First-principles data

We ran BEEF-vdW on NaI [No. 225] and found that its TO phonon at Γ is 110 cm⁻¹. Experimentally, it has a zone-centre TO phonon of 117 cm⁻¹ (infrared reflectivity oscillator fit). We ran HSE06 on YGa [Cmcm] and found that its volume is 24 Å³ per atom. In experiments on YGa (Cmcm), the volume is 23.79 Å³/atom (diffraction). We ran r2SCAN on NaFeAlH6 [P312] and found that its calculated least direct gap is 1.73 eV. We ran r2SCAN on Mg3PdCu [Cmcm] (remark: metallic, and in good metals electrons carry most of the heat) and found that its bulk over shear modulus is 2.00, its longitudinal sound speed is 4.87 km/s, its transverse sound speed is 2.67 km/s, its mean sound speed is 2.97 km/s, its Debye temperature is 346 K and its minimum lattice thermal conductivity is 0.86 W/(m K).